Simulation summary

formula  symmetry  system  experiment  method  volume [Å³ per atom]
Li2Mo4O13  P-1  -  Li2Mo4O13 (P21): volume = 13.11 Å³/atom (153 K, diffraction)  DFT (r2SCAN)  13.2
beta-PbO2  -  (100)-plane biaxial strain: +2.4%  unstrained PbO2 (P42/mnm): volume = 13.88 Å³/atom (diffraction)  DFT-LDA  13.9